Computed values

thorium oxysulfide (ThOS) (space group P4/nmm, no. 129); DFT-PBE; a-axis length 3.980 Å; c-axis lattice parameter 6.796 Å; vs expt.: a = 3.973, c = 6.733 Å (PbFCl type, single crystal)
AcInF₆ (space group R3̄m, no. 166), P = 8 GPa; DFT-r2SCAN; a-axis length 7.083 Å; c-axis lattice parameter 7.283 Å; theoretical density 7.177 g/cm3; average nearest-neighbor distance ⟨dNN⟩ 2.104 Å; mean distance d_avg of the 6 nearest atoms from the In site 2.038 Å
MgGdPtGe₂ (space group I4̄m2, no. 119); DFT-PBEsol; a-axis length 4.085 Å; c-axis lattice parameter 11.09 Å; theoretical density 9.367 g/cm3; average nearest-neighbor distance ⟨dNN⟩ 2.620 Å
Cs₂LaBiSe₄ (space group P2/m, no. 10); DFT-r2SCAN; a-axis length 7.645 Å; b 4.421 Å; c-axis lattice parameter 8.759 Å; theoretical density 5.451 g/cm3; average nearest-neighbor distance ⟨dNN⟩ 3.157 Å; conventional unit cell angle β 106.9 deg
lanthanum copper oxyselenide (LaCuOSe) (space group P4/nmm, no. 129); r2SCAN+D4; a-axis length 4.044 Å; c-axis lattice parameter 8.760 Å; vs expt.: a = 4.067, c = 8.797 Å (powder, X-ray diffraction)
La₃Y₃P₂As₄ (space group C2, no. 5); DFT-r2SCAN; a-axis length 7.314 Å; b 12.66 Å; c-axis lattice parameter 7.313 Å; theoretical density 5.440 g/cm3; average nearest-neighbor distance ⟨dNN⟩ 2.940 Å; conventional unit cell angle β 109.5 deg
La₄OsRhFe₂Si₈ (space group Cm, no. 8), +1% (001) biaxial strain; DFT-r2SCAN; a-axis length 8.549 Å; b 8.268 Å; c-axis lattice parameter 8.785 Å; theoretical density 6.534 g/cm3; average nearest-neighbor distance ⟨dNN⟩ 2.567 Å; shortest Rh–X distance (X in the first shell) 2.339 Å
lithium orthoniobate (Li₃NbO₄) (space group I4̄3m, no. 217), Sc_{Nb}, on 1 of 4 sublattice sites; DFT-HSE06; a-axis length 8.430 Å; doped-site bond distance d_avg, averaged over the 3 nearest neighbours 2.054 Å; atomic volume change ΔΩ/Ω0 1.488 %